Computed values

## Cs4AuBr2Cl (P2/m)
PBEsol+SOC results
remark: doubtful: it includes the strain energy of another functional's geometry
formation energy: -1.46 eV per atom

## ZnPbP2 (P-4m2)
LAK results
formation energy: -0.10 eV per atom

## hexachlorobenzene (C6Cl6)
HSE06+D3 results
formation energy: -0.11 eV per atom
measured: formation enthalpy = -127.6 kJ/mol (298 K, quoted from CRC Handbook)

## Zn5IrSc6 (Cmmm, No. 65)
r2SCAN results
formation energy: -0.55 eV per atom

## Ta5NbC3 (P3m1)
AM05 results
remark: doubtful: it includes the strain energy of another functional's geometry
formation energy: -0.64 eV per atom

## Rh2PtTl2Se6 (C2/m, No. 12)
r2SCAN+rVV10 results
formation energy: -0.46 eV per atom

## Cr11K3S18 (C2/m, No. 12)
r2SCAN results
formation energy: -1.17 eV per atom

## Rh2PtGa (P4/mmm)
PBEsol results
formation energy: -0.34 eV per atom

## SiGe (P63/mmc)
PET-MAD-S 1.6 (machine-learned potential) results
formation energy: 0.49 eV per atom

## wurtzite-kesterite ZnAg2SiS4
r2SCAN results
formation energy: -0.61 eV per atom

## NiK4O4 (P42/nmc, No. 137)
r2SCAN results
formation energy: -1.28 eV per atom

## Ga4AlP2BiSb2 (Cm)
r2SCAN results
formation energy: -0.27 eV per atom

## TiFe2O4 (C2/m, No. 12)
r2SCAN+U results
formation energy: -2.25 eV per atom
measured: TiFe2O4 (ulvöspinel, Fd-3m): formation enthalpy = -1497.5 kJ/mol (298 K)

## ScRh6Ir (P4/mmm)
r2SCAN results
formation energy: -0.30 eV per atom

## Cd2K3SbO6 (C2/m, No. 12)
r2SCAN results
formation energy: -1.62 eV per atom

## CoB (F-43m, No. 216)
r2SCAN+rVV10 results
formation energy: 0.65 eV per atom